the learned potential PET-OMATPES, at its own relaxed structure and not DFT's predicts that MnAsO4 (C2/c) has a V0 (MLIP-relaxed structure) of 11.74 Å3/atom, a MLIP formation energy (MLIP-relaxed structures) of -1.638 eV per atom and a MLIP energy above competing phases (MLIP-relaxed structures) of 22 meV/atom. Measurements on MnAsO4 (P21/c) find a volume of 11.89 Å³/atom (293 K, diffraction). the learned potential PET-MAD, at its own relaxed structure and not DFT's gives CaReH8 (P1) a V0 (MLIP-relaxed structure) of 8.74 Å3/atom, a MLIP formation energy (MLIP-relaxed structures) of -0.202 eV per atom and a MLIP energy above competing phases (MLIP-relaxed structures) of 78 meV/atom. the learned potential PET-MAD, at its own relaxed structure and not DFT's gives NaLiBi (Cmcm) a V0 (MLIP-relaxed structure) of 25.44 Å3/atom, a MLIP formation energy (MLIP-relaxed structures) of -0.461 eV per atom and a MLIP energy above competing phases (MLIP-relaxed structures) of 81 meV/atom. the learned potential PET-MAD, at its own relaxed structure and not DFT's predicts that Be2AlP2 (P-3m1) has a V0 (MLIP-relaxed structure) of 13.43 Å3/atom, a MLIP formation energy (MLIP-relaxed structures) of -0.281 eV per atom and a MLIP energy above competing phases (MLIP-relaxed structures) of 181 meV/atom.